| Formula | Symmetry | System | experiment | Method | Result |
|---|---|---|---|---|---|
| InSnSe2 | R-3m | - | - | r²SCAN+rVV10 | imaginary part of the interband dielectric function at 3 eV 25; imaginary part of the interband dielectric function at 5 eV 6.0 |
| MgMoF5 | P2_1/c | - | - | r²SCAN+U | Curie temp. 2.9 K; molecular-field ordering temperature 8.6 K; asymptotic Curie temperature 8.6 K; bandwidth of spin-wave excitations 3.0 meV; spin wave stiffness D 1.5 meV Å²; exchange stiffness constant 0.02 pJ/m |
| CaAu2Si2 | I4/mmm | (001) surface, ending in Ca over Si and, on the other side, ending in Si over 2 Au | - | r2SCAN | mean surface energy γ 1.34 J m⁻²; mean direction-averaged surface stress (tensile positive) -0.8 N/m |
| SbSeS5 | P1 | - | - | r²SCAN+rVV10 | elastic stiffness C44 7.6 GPa; elastic stiffness C55 5.3 GPa; elastic stiffness C66 3.8 GPa; elastic stiffness C14 3.6 GPa; elastic stiffness C15 -0.6 GPa; elastic stiffness C16 0.3 GPa |
| Ca3Hg2 | P4/mbm | - | - | r2SCAN | ρλ along the worst axis 18.1 ×10⁻¹⁶ Ω m² |
| Cr4IrRh3 | I4/mmm | - | - | PET-OMat-S (machine-learned potential) | Debye temperature (elastic) 474.5 K |
| CaLaAlO4 | I4mm | at 300 K | - | r2SCAN | cutoff frequency for 50% of the phonon heat transport in 100 nm grains 122 cm⁻¹; cutoff frequency for 90% of the phonon heat transport in 100 nm grains 468 cm⁻¹ |
| Ca2RuF8 | C2/m | - | - | r2SCAN | mean atomic volume 13.5 A^3/atom |
| HgBrI | Cmc2_1 | at 1 GPa | - | HSE06+D3 | optical absorption threshold at 10 per micron 3.798 eV; reflectance R at λ = 589 nm 14.56 %; index of refraction n for 589 nm light 2.234; 589 nm extinction coefficient 0.000; index of refraction n for 193 nm light 2.372; 193 nm extinction coefficient 1.734 |
| MgNi2Ga | P4/mmm | - | - | BLYP | mean density of states in a window of roughly ±0.2 eV centred on E_F 0.549 states/eV per atom; average v_F 4.741 10⁵ m/s |
| BaSrBiO4 | I4mm | - | - | r2SCAN | partial DOS of Ba 5d states at E_F per eV and Ba atom 0.013; partial DOS of Sr 4d states at E_F per eV and Sr atom 0.013; partial DOS of Bi 6s states at E_F per eV and Bi atom 0.19; partial DOS of Bi 6p states at E_F per eV and Bi atom 0.041; partial DOS of O 2p states at E_F per eV and O atom 0.11 |
| AgZn2Ga3 | Fddd | - | - | r2SCAN | mean Bader charge on silver atoms -0.31 e; mean Bader charge on zinc atoms 0.12 e; mean Bader charge on gallium atoms 0.02 e |
| Fe2IrGa | F-43m | - | - | r2SCAN | heat of formation -0.26 eV per atom |
| TmCoGa5 | P4/mmm | (112)-oriented surface, 2 Ga termination above TmCoGa | - | r2SCAN | electron work function 4.40 eV |
| ε-Ag2V4O11 | C2/m | - | - | r2SCAN | shear modulus of elasticity 34.2 GPa; Young's modulus (Y) 91.0 GPa; Poisson's coefficient ν 0.33; density ρ 4.86 g/cm³; bulk modulus 74.4 GPa; universal anisotropy index (5G_V/G_R + K_V/K_R − 6) 1.8 |
| SrAl2As2O7 | R32 | - | - | r2SCAN | computed direct gap E_g^dir 4.84 eV |
| LaInTeO6 | P312 | holes | - | HSE06 with spin–orbit coupling | absolute Seebeck coefficient S(T = 900 K) at doping level N = 1e+18 cm⁻³ 871 μV K⁻¹; absolute Seebeck coefficient S(T = 900 K) at doping level N = 1e+19 cm⁻³ 672 μV K⁻¹; absolute Seebeck coefficient S(T = 900 K) at doping level N = 1e+20 cm⁻³ 474 μV K⁻¹; absolute Seebeck coefficient S(T = 900 K) at doping level N = 1e+21 cm⁻³ 276 μV K⁻¹ |
| MgSiP2 | Cm | - | MgSiP2 (I-42d): volume 20.65 Å³/atom (diffraction) | LDA | mean atomic volume 20.7 A^3/atom |
| cuprite Cu2O | - | hydrogen at an interstitial site next to hydrogen at an interstitial site | - | HSE06 | trap level E_t − E_v (+1/0) 0.24 eV; trap depth E_c − E_t (+1/0) 1.79 eV |
| LaGa2 | P6/mmm | - | formation enthalpy -207 kJ/mol (298.15 K, liquid gallium solution calorimetry) | r2SCAN | heat of formation -0.82 eV per atom |
| Sr2CaWO6 | Pmmn | - | - | r2SCAN | mean Bader charge on strontium atoms 1.66 e; mean Bader charge on calcium atoms 1.56 e; mean Bader charge on tungsten atoms 3.16 e; mean Bader charge on oxygen atoms -1.34 e |
| Cr9Li2Si16 | P1 | close pair | - | SevenNet-l3i5+D3(BJ) (machine-learned potential) | E_int of the pair (< 0 for attraction) 0.346 eV |
| SrLaSi4 | I-4m2 | (100)-oriented surface, 4.4 Å film | - | MS-PBEl | mean density of states in a window of roughly ±0.2 eV centred on E_F 0.594 states/eV per atom |
| Pt6Zn2B | Fm-3m | - | - | r2SCAN | shear modulus of elasticity 55.0 GPa; Young's modulus (Y) 152 GPa; Poisson's coefficient ν 0.39; density ρ 16.9 g/cm³; bulk modulus 224 GPa; universal anisotropy index (5G_V/G_R + K_V/K_R − 6) 0.00 |